| crystal | symmetry | case | measured | method | calculated bandgap [eV] |
|---|---|---|---|---|---|
| cupric sulfate (CuSO4) | I-4 | - | - | vdW-DF-cx+U | 1.37 |
| BaPdCdGa | R3m | -1% uniaxial strain along [0001] | - | r²SCAN | 0.00 |
| Ba1 Co1 La1 O6 Ta1 | Cm | - | - | HSE | 4.01 |
| Mo5Ni6Al | Immm | on the lattice of Fe5Ni6Al | - | HSE03 | 0.00 |
| strontium aluminum niobate (Sr2AlNbO6) | Fm-3m | - | - | LDA (VWN) | 3.00 |
| Br3 Eu1 K1 | Cmcm | - | - | HSE | 3.22 |
| K3 Na1 O9 Os2 | P6_3/mmc | - | - | r²SCAN | 0.00 |
| Y4CTe3 | Cmmm | - | - | HSE | 0.00 |
| Ca2 Nb1 O6 W1 | P2_1/c | - | - | HSE | 1.13 |
| Hf2 Ir1 Ti3 | R-3m | - | - | SCAN+rVV10 | 0.00 |
| Mg1 Mn2 Sb2 | P-3m1 | - | - | r²SCAN | 0.80 |
| AlTaO4 | C2/m | - | - | DD-RSH-CAM with spin-orbit coupling | 7.48 |
| CaMnGe2O6 | C2/c | - | band gap = 3.44 eV (powder, diffuse reflectance) | HSE | 2.91 |
| YCoAs2 | P4/nmm | - | - | HSE | 0.00 |
| Ag2 Au1 Rb1 S2 | C2/m | +0.8% biaxial strain in the (010) plane | - | MVS | 2.15 |
| Ca3Pd2Ga3Ge | P-62m | (10-10) surface, 12.6 Å film | - | HSE | 0.00 |